Rb3Ti3P7S25 in P63 by HSE06 -> calculated energy gap 2.30 eV
Sr3BeO4 in Pbcm by r2SCAN+rVV10 -> calculated energy gap 4.02 eV
K2SrCaF6 in P21/c by HSE06 -> calculated energy gap 8.70 eV
CdI2-type SiS2 by r2SCANh -> calculated energy gap 2.31 eV
AlB2P2Sb in P3m1 by HSE06 -> calculated energy gap 0.99 eV
Rb2WCl2F4 in C2/m by r2SCAN+U -> calculated energy gap 2.71 eV
Mg4Au3Ge in P4/mmm by r2SCAN -> calculated energy gap 0.00 eV
KRbCd2Ir2Cl12 in C2, uniaxially strained by +2% along [100] by BEEF-vdW -> calculated energy gap 2.22 eV
CsAl2I6F in Pa-3 by DD-r2SCANH with spin-orbit coupling -> calculated energy gap 6.16 eV
ScMgPd2Ga2 in P-3m1 by r2SCAN -> calculated energy gap 0.00 eV
Hg8Bi in C2/m by r2SCAN+rVV10 -> calculated energy gap 0.00 eV
Sc2RuPd in P4/mmm, keeping the Sc2RuNi lattice by r2SCAN+SOC -> calculated energy gap 0.00 eV
MoC in Cmcm, keeping the MoB lattice by HISS -> calculated energy gap 0.00 eV [experiment: unstrained MoC (phase not stated): band gap 0 eV (a metal, no gap)]
Ir2CoPdSi2 in P3m1, biaxial ε_∥ = -3%, (0001) plane by HSE06 -> calculated energy gap 0.00 eV
LaHfIn6 in P4/mmm by r2SCAN -> calculated energy gap 0.00 eV
In2HfI2Br4 in C2/m by r2SCAN+rVV10 -> calculated energy gap 2.39 eV
HgNb2O6 in C2/m by HSE06 -> calculated energy gap 3.62 eV
UP2S6 in P42/m by HSE06 -> calculated energy gap 2.51 eV
(CH6N3)(BF4) in R3m by HSE06 -> calculated energy gap 7.35 eV [experiment: optical gap 6.42 eV (UV transmission cut-off edge)]
w-BN in P63mc by evGW0 -> calculated energy gap 7.52 eV [experiment: BN (hexagonal, P63/mmc): band gap 5.95 eV (single crystal, direct, estimated from experiment)]
Ge3As2Te6 in R-3m by HSE06 -> calculated energy gap 0.32 eV
TiPt2 in Cmcm by r2SCAN -> calculated energy gap 0.00 eV
chalcopyrite MgGeP2 by HSE06 -> calculated energy gap 2.13 eV [experiment: MgGeP2 (sphalerite, F-43m): band gap 2.0 eV]
In2AlAs2Sb in I-4m2, at 4.5 GPa by r2SCAN0 -> calculated energy gap 2.01 eV